## H5ClO6 (Pna21, 48 atoms per cell, 150 K, diffraction)
Measured results
unit cell volume: 496 Å³

## LuSiAu (P-6m2, 6 atoms per cell, diffraction)
Measured results
unit cell volume: 113 Å³